{"compound": "cubic LaYAgGa", "space_group": "F-43m", "method": "DFT-r2SCAN", "unscreened free-electron (Drude) plasma energy [eV]": 2.21, "lowest plasmon energy [eV]": 12.03, "solar-weighted absorptance of an optically thick sample [%]": 44, "visible light transmission (VLT) through a 10 nm film [%]": 26, "average interband ε₂ between 800 and 2500 nm": 37}
{"compound": "trigonal Ga5Al3N5P3", "space_group": "P3m1", "system": "Ge substituting for Ga (Ge_Ga) (site 4 of 5), 1 in 15", "method": "DFT-r2SCAN", "average DOS within approximately ±0.4 eV of the Fermi level [states/eV per atom]": 0.094}
{"compound": "tetragonal SrAg3Ga", "space_group": "I4mm", "method": "DFT-r2SCAN", "V_zz(Sr) [×10²¹ V/m²]": 0.32, "(V_xx − V_yy)/V_zz at the Sr site": 0.00, "magnitude of e²qQ/h at the Sr site [MHz]": 2.38, "position of the highest-frequency peak in the strontium NQR spectrum [MHz]": 0.397, "V_zz(Ga) [×10²¹ V/m²]": -0.94, "(V_xx − V_yy)/V_zz at the Ga site": 0.00}
{"compound": "rhombohedral Rb3K3ZnF8", "space_group": "R-3m", "method": "DFT-r2SCAN", "heat of formation [eV atom⁻¹]": -2.85}
{"compound": "orthorhombic tritantalum pentanitride", "system": "F at an interstitial site (F_i)", "method": "r2SCAN, against HSE06's band edges", "donor transition level below the conduction band minimum [eV]": 1.41, "energy of the defect's acceptor level (E_VBM = 0) [eV]": 0.82, "deepest defect level measured from the nearest band edge [eV]": 0.82}
{"compound": "tetragonal calcium yttrium aluminate", "space_group": "I4mm", "method": "DFT-r2SCAN", "powder d_eff [pm/V]": 1.45, "maximum SHG coefficient d for parallel pump and harmonic polarizations [pm/V]": 2.60, "nonlinear optical Miller delta δ_M [pm/V]": 0.065}
{"compound": "orthorhombic chromium monoarsenide", "space_group": "Pnma", "method": "DFT-PBE", "compression modulus [GPa]": 90}
{"compound": "CoIrCl6", "space_group": "P1", "method": "r2SCAN+U+rVV10", "E_exf [meV Å⁻²]": 15.0, "energy per atom required to isolate a layer from the bulk [meV atom⁻¹]": 59, "electrostatic potential step across the monolayer [eV]": 0.01}
{"compound": "orthorhombic Cs2Rb2PdTe2Cl2", "space_group": "Cmmm", "method": "r2SCAN+rVV10", "computed E_gap [eV]": 0.91}
{"compound": "hexagonal Al5C3N", "space_group": "P6_3/mmc", "method": "r2SCAN + SOC", "Seebeck coefficient at zero doping and T = 900 K [μV/K]": -727}
{"compound": "monoclinic Ge2SSe", "space_group": "P2_1/c", "system": "nanosheet, 2 layers", "method": "TASK", "surface IP [eV]": 4.92, "experiment": "Ge2SSe (alloy, Pnma): surface ionisation energy 5.6 eV (XPS)"}
{"compound": "monoclinic BaGa2Si2O8", "space_group": "C2/c", "system": "Si vacancy (V_Si), site 8f at 0.08 0.36 0.52", "method": "DFT-HSE06", "trap level E_t − E_v (2-/4-) [eV]": 4.55, "trap depth E_c − E_t (2-/4-) [eV]": 1.45}